monoclinic Tl3TeBr [#12], +1.5% (100) biaxial strain by HSE06 => volume per atom 38.6 Å³/atom
orthorhombic perovskite InYO3, P = 3 GPa by PBEsol => volume per atom 12.6 Å³/atom; vs observed: InYO3 (P63cm) at ambient pressure: volume 13.86 Å³/atom (diffraction)
trigonal CdSn2S2Se [#156] by HSE12 => volume per atom 24.6 Å³/atom
LaCoZn [C2/m] by r²SCAN => volume per atom 20.7 Å³/atom
trigonal AlIn2N3 [#164], -2.4% (0001) biaxial strain by r²SCAN => volume per atom 10.8 Å³/atom
rock-salt CrN by vdW-DF3-opt2 => volume per atom 8.6 Å³/atom; vs observed: volume 8.92 Å³/atom (diffraction)
orthorhombic NpCdCsSe3 [#63] by r2SCAN+rVV10 => volume per atom 32.3 Å³/atom
tetragonal Ga3TiZr2 [#123] by r²SCAN => volume per atom 17.8 Å³/atom
orthorhombic SnZnAsP [#24] by PET-MAD-S 1.6+D3(BJ) (machine-learned potential) => volume per atom 23.5 Å³/atom
tetragonal AlZn4Cu5 [#123] by r²SCAN => volume per atom 12.5 Å³/atom
hexagonal Pd5Ca [#191] by r²SCAN => volume per atom 17.9 Å³/atom; vs observed: volume 16.15 Å³/atom (diffraction)
tetragonal Cd2GeSiAs4 [#82], P = 3 GPa by HSE06 => volume per atom 23.6 Å³/atom
KAu2P2 [I4/mmm] by r2SCAN+SOC => volume per atom 19.7 Å³/atom
monoclinic ThAsO4F [#12] by r²SCAN => volume per atom 16.1 Å³/atom
rhombohedral In7Te10 [#155], P = 1.5 GPa by PBEsol => volume per atom 33.2 Å³/atom; vs observed: In7Te10 (R32) at ambient pressure: volume 35.52 Å³/atom (diffraction)
tetragonal EuCm(PO4)2 [#119] by r²SCAN => volume per atom 12.8 Å³/atom